When Hg2Sn2AsSb3 (Amm2) is calculated with r2SCAN meta-GGA, the electronic DOS in a window of about ±0.4 eV centered on the Fermi energy is 0.225 states/eV per atom and the total-energy difference E − E(ordered C2) is 41.31 meV/atom.
We ran HSE06 hybrid DFT on Fr$_{2}$KDyCl$_{6}$ (Fm$\bar{3}$m) (remark: 4f levels left out) and found that its calculated E$_{g}$^dir is 6.39 eV, its calculated band gap with SOC is 6.36 eV and its calculated smallest direct gap including spin–orbit coupling (SOC) is 6.36 eV.
We ran rVV10 on C$_{10}$H$_{6}$S$_{2}$ (P$\bar{1}$) (P = 1 GPa) (remark: without LO-TO splitting) and found that its ω$_{max}$(Γ) is 3176 1/cm.
When LuSeO3F (No. 11) (at the lattice parameters of InSeO3F) is calculated with HISS, the calculated E$_{g}$^dir is 6.005 eV.
We ran r2SCAN meta-GGA on Ti$_{2}$Rh$_{2}$Sn (P4/mbm) and found that its bulk modulus B$_{0}$ is 171 GPa.
When BaAgSb (P6$_{3}$/mmc) is calculated with r2SCAN+rVV10, the wavenumber shift per unit pressure of the highest-lying mode is 5.9 cm-1/GPa, the γ$_{i}$ of the highest-frequency mode is 1.70, the γ$_{min}$ for phonon modes with ω ≥ 50 cm-1 is -0.8 and the incompressibility is 44 GPa.
We ran r2SCAN meta-GGA on CeHf$_{7}$O$_{16}$ (P$\bar{1}$) (T = 300 K) and found that its cubic anharmonic force as a percentage of the harmonic force at classical thermal displacements is 12 and its Γ$_{4ph}$ as a percentage of Γ$_{total}$ for heat-carrying phonons is 7.
When YMgAu4Ga2 (R-3m) is calculated with r2SCAN meta-GGA, the 4p-projected electron count per Ga site in the occupied bands is 2.6 and the mean energy of the filled gallium 4p states measured from the Fermi level is -3.63 eV.
We ran r2SCAN meta-GGA on the (331) surface of Gd2Mn2O7 (Fd-3m) (remark: may be polar) and found that its E$_{surf}$ is 1.39 J/m^2.
We ran r2SCAN meta-GGA on La$_{3}$Ga$_{4}$Al$_{4}$ (Immm) and found that its Ga–Al nearest-neighbor distance is 2.49 angstrom, its nearest-neighbour spacing d(Ga–Ga) is 2.49 angstrom, its La–Al nearest-neighbor distance is 3.30 angstrom and its La–Ga nearest-neighbor distance is 3.31 angstrom.
When HfZr$_{2}$Ni$_{3}$PdAs$_{4}$ (Pm) is calculated with r2SCAN meta-GGA, the V$_{zz}$(Hf) is -9.32 ×10²¹ V/m², the asymmetry parameter of the electric field gradient at Hf is 0.00, the magnitude of e²qQ/h at the Hf site is 760 MHz and the highest Hf NQR frequency is 163 MHz.
We ran r2SCAN+U and HSE06 on BaCoRhO$_{6}$ (P1) and found that its strongest IR peak position is 463 1/cm, its infrared intensity I$_{IR}$ of the strongest IR-active phonon is 3378 km/mol, its sum of IR intensities is 9144 km/mol and its highest LO frequency of the IR-active modes is 681 1/cm.
When SrMn$_{2}$Ge$_{2}$ (I4/mmm) is calculated with r2SCAN meta-GGA, the 11 component of the elastic stiffness tensor in Voigt notation is 142 GPa, the 12 component of the elastic stiffness tensor in Voigt notation is 9.9 GPa, the 13 component of the elastic stiffness tensor in Voigt notation is 35.0 GPa, the 33 component of the elastic stiffness tensor in Voigt notation is 124 GPa, the 44 component of the elastic stiffness tensor in Voigt notation is 54.2 GPa and the 66 component of the elastic stiffness tensor in Voigt notation is 39.5 GPa.
When MgPd4GaAl2 (R-3m) is calculated with r2SCAN meta-GGA, the plasma frequency ω$_{p}$ is 6.92 eV, the rms band velocity at the Fermi level is 9.31 ×10⁵ m/s, the figure of merit ρ$_{0λ}$ is 10.1 ×10⁻¹⁶ Ω m², the smallest principal plasma frequency is 5.92 eV, the maximum plasma energy ħω_p is 7.37 eV and the resistivity × MFP along the best axis is 9.06 ×10⁻¹⁶ Ω m².
We ran r2SCAN meta-GGA on SrBiF$_{5}$ (C2/c) and found that its energy above the convex hull is 21 meV/atom, its cohesive energy (E$_{coh}$) is 4.51 eV atom⁻¹, its calculated density is 6.44 g/cm³ and its formation energy with SOC is -3.215 eV atom⁻¹.
When ordered BaTe$_{0.8}$Se$_{0.2}$ (Immm) is calculated with r2SCAN+rVV10, the mass-specific isochoric heat capacity at 298 K is 0.193 kJ/(kg K).
We ran r2SCAN meta-GGA on RbCu$_{4}$Se$_{3}$ (P4/mmm) and found that its modulus of rigidity (G) is 17.1 GPa, its modulus of elasticity in tension is 45.5 GPa, its ν is 0.33, its calculated density is 5.94 g/cm³, its B is 44.6 GPa and its universal anisotropy index A^U is 0.91.
When an As vacancy in ordered In$_{0.25}$Al$_{0.75}$As (P$\bar{4}$3m) is calculated with r2SCAN with HSE06 band edges, the zero-phonon transition energy for hole capture by the q = 0 defect is 1.19 eV, the Franck–Condon shift for hole capture at charge 0 is 0.38 eV, the average vibrational quantum for hole capture by a center of charge 0 is 21 meV, the Huang–Rhys factor S (lower bound, hole capture, q = 0) is 17.7, the classical barrier for nonradiative hole capture in charge state 0 is 0.43 eV and the peak photon energy emitted if hole capture by the 0 charge state is radiative is 0.81 eV.
When YAg$_{2}$Ge$_{2}$ (I4/mmm) is calculated with r2SCAN meta-GGA, the ratio of absorption cross-section to particle volume for a small sphere suspended in water at wavelengths of 400 to 700 nm is 17 μm²/μm³ and the ratio of absorption cross-section to particle volume for a small sphere suspended in water at wavelengths of 700 to 1350 nm is 6.8 μm²/μm³.
When cubic magnesium silicide is calculated with r2SCAN meta-GGA, the V/N is 21.2 Å³/atom. When it is measured, the volume is 21.34 Å³/atom (diffraction).
When free holes in copper(I) vanadate (I$\bar{4}$2m) is calculated with HSE06 + spin-orbit coupling, the S at carrier concentration 1e+18 cm⁻³ and T = 600 K is 795 μV K⁻¹, the S at carrier concentration 1e+19 cm⁻³ and T = 600 K is 597 μV K⁻¹, the S at carrier concentration 1e+20 cm⁻³ and T = 600 K is 399 μV K⁻¹ and the S at carrier concentration 1e+21 cm⁻³ and T = 600 K is 208 μV K⁻¹.
We ran r2SCAN+rVV10 with HSE06 band edges on antisite Ba on the Th sublattice in BaThBr$_{6}$ (Pmma) (remark: further charges may be stable) and found that its full width at half maximum of the emission band at room temperature for electron capture at charge -1 is 0.52 eV.
When K$_{3}$Na$_{3}$SnBr$_{8}$ (R$\bar{3}$m) is calculated with r2SCAN+rVV10, the m$_{h}$ (∥ ab) is 2.0 m₀ and the hole effective mass along the c axis is 6.5 m₀.
We ran SevenNet-l3i5 (machine-learned potential) on Ta$_{2}$NiPdAl$_{2}$ (C2/m) and found that its lowest optical phonon frequency at Γ (imaginary shown as negative) is -25.72 1/cm.